DFT results

| crystal | space group | system | experiment | theory | calculated band gap [eV] |
|---|---|---|---|---|---|
| zincblende AlP | - | - | band gap 2.5 eV | r2SCAN+D4 | 1.91 |
| ZrTeHI | R3m | - | - | HISS | 2.07 |
| CsHg$_{2}$MnCl$_{8}$ | P-1 | - | - | HSE06 | 2.55 |
| CoNi$_{2}$Al$_{8}$ | P-1 | on the lattice of CoNi2Sn8 | - | r2SCAN | 0.00 |
| ordered Sr$_{0.25}$Ca$_{0.75}$Ag$_{2}$ | Cm | - | - | HSE06 | 0.00 |
| AcZn$_{2}$PN$_{4}$ | I-42m | - | - | HSE06 | 2.69 |
| Ca$_{2}$AuPd | Fm-3m | - | - | HSE06 | 0.00 |
| In$_{3}$GaTeS$_{3}$ | Pm | +1% biaxial strain in the (001) plane, other dimensions held | - | HSE06 | 1.85 |